Formula  Space group  System  Functional  Average volume per atom [Å³/atom]  expt.
α-BiFeO3  -  -1.5% uniaxial strain parallel to [0001]  MACE-MPA-0 (machine-learned potential)  13  unstrained BiFeO3 (R3c): volume = 12.47 Å³/atom (295 K, diffraction)
B6Ba2O12Zn  P-1  -  r2SCAN  12  volume = 12.31 Å³/atom (diffraction)
InCl2F  Immm  -  r2SCAN+rVV10  22  -
AcScO3  Imma  -  r2SCAN  14  -
Cs3FrH4O4  Cm  -  HSE06  20  -
Rb2CaV3F12  R-3m  -  r2SCAN+U  16  -
Ga8Ir2Rh  C2/m  -  r2SCAN  16  -
ordered Ge0.25Si0.75  R-3  +0.5% uniaxial strain parallel to [0001]  GFN1-xTB (tight binding)  21  -